Calculated properties

Calculations on CaLa2Ru in C2/m with r2SCAN yield a volume per atom of 32 Å^3/atom.
With PBEsol, we obtain for ZrHfGe$_{2}$As$_{2}$ in P4mm a volume per atom of 18 Å^3/atom.
Calculations on full-Heusler Pd$_{2}$LiGe with r²SCAN0 yield a T$_{Debye}$ of 364 K. When it is measured, the Debye temperature is 244 K (from the heat capacity's T³ term, on a polycrystal).
Calculations on RhCa$_{2}$BaO$_{5}$ in Immm with r2SCAN yield a G-modulus of 73.0 GPa, an elastic modulus of 185 GPa, a Poisson ratio (ν) of 0.27, a mass density of 5.37 g/cm3, a bulk modulus of 131 GPa and an A$_{U}$ of 0.49.
With MACE-MPA-0 (machine-learned potential), we obtain for CaPtPb2O6 in Cmmm (+3% uniaxial strain along [100]) a volume per atom of 15 Å^3/atom.
With r²SCAN+rVV10, we obtain for InRb$_{3}$OS$_{2}$ in C2/m a formation energy relative to the convex hull of 28 meV per atom, a cohesive energy of 3.41 eV per atom and a mass density of 3.65 g/cm3.
With r²SCAN+rVV10, we obtain for La$_{8}$SiBi$_{3}$Te$_{4}$ in R$\bar{3}$m a mean energy of the filled bismuth 6s states measured from the Fermi level of -10.81 eV, a 6p orbital population per Bi atom (occupied states) of 3.7, a mean energy of the filled bismuth 6p states measured from the Fermi level of -2.25 eV, a 5s orbital population per Te atom (occupied states) of 1.6, a mean energy of the filled tellurium 5s states measured from the Fermi level of -11.98 eV and a 5p orbital population per Te atom (occupied states) of 4.4.
With HSE06, we obtain for Ti$_{3}$Si$_{4}$C$_{7}$ in R3m a bulk modulus of 203 GPa.
Calculations on Bi$_{2}$CeO$_{4}$Se in P4/mmm with HSE06 yield a computed band gap of 1.1 eV.
Calculations on Y3AgAl3 in C2/m with r2SCAN yield a transport spin polarisation P$_{t}$ (negative for minority spin) of 10 %, a lowest plasma frequency ω$_{p}$ along any direction of 1.75 eV, a plasma frequency maximized over polarization directions of 3.01 eV, a resistivity–MFP product of 26.8 10⁻¹⁶ Ω m², a minimum ρλ over the transport axes of 19.0 10⁻¹⁶ Ω m² and a highest ρλ among the transport axes of 47.9 10⁻¹⁶ Ω m².
With r²SCAN+rVV10 with HSE06 band edges, we obtain for a ThN(100) [Fm$\bar{3}$m] contact on GeTe(11$\bar{2}$0) [R3m] (remark: this method failed a lab check: a barrier's change between two metals on one substrate) an electron Schottky barrier of 0.55 eV.
With r2SCAN, we obtain for platinum on the palladium site (Pt$_{\mathrm{Pd}}$) in PdCs$_{2}$S$_{2}$ in Cmc2$_{1}$ (Pt doping level: 16.7%) a computed widest band gap in the vicinity of the Fermi level of 1.228 eV and a computed E$_{gap}$ (HOMO-LUMO) of 1.228 eV.